Compound, Space group, Case, Theory, Result, measured
CsK3Na8, P3m1, -, r²SCAN, volume 51.6 Å³ per atom, -
Ni3Sn-type MoRh3, -, -, r²SCAN, volume 14.0 Å³ per atom, volume 14.02 Å³/atom (diffraction)
tetragonal CoPt2Pd, P4/mmm, up-down-up-down spin configuration, LDA, largest spin moment on one atom 1.499 μB, -
tetragonal TlSnSbO6, P42nm, -, r2SCAN shifted to the HSE06 gap, refractive index at long wavelengths 2.07; electronic permittivity 4.30; refractive index at 589 nm 2.17; birefringence at long wavelengths 0.055; birefringence at 589 nm 0.009; onset of direct absorption at 1 per μm 2.51 eV, -
TiNi2Ga2, Pmmn, -, r²SCAN, colour CIELAB (L*) 76; colour CIELAB (a*) 0.00; colour CIELAB (b*) -3; colour CIELAB (C*) 3, -
orthorhombic BaCu2SiS4, I222, -, r²SCAN, quadrupole coupling size (Cu) 51.6 MHz; highest NQR line (Cu) 25.8 MHz; field gradient Vzz (Si) 0.056 ×10²¹ V/m²; field gradient's asymmetry (Si) 0.96; field gradient Vzz (S) 9.52 ×10²¹ V/m²; field gradient's asymmetry (S) 0.65, -
monoclinic Ag(C4H4N2)(NO2), C2/c, -, r2SCAN+rVV10, "rms displacement at 298 K (O, a) 0.216 Å; rms displacement at 298 K (O, b) 0.213 Å; rms displacement at 298 K (O, c) 0.216 Å; rms displacement at 298 K (N, a) 0.179 Å; rms displacement at 298 K (N, b) 0.154 Å; rms displacement at 298 K (N, c) 0.181 Å", -
tetragonal Ca2PtAu3Sn4, P-4m2, -, r²SCAN, states at Fermi level with spin-orbit coupling 0.42 per eV per atom, -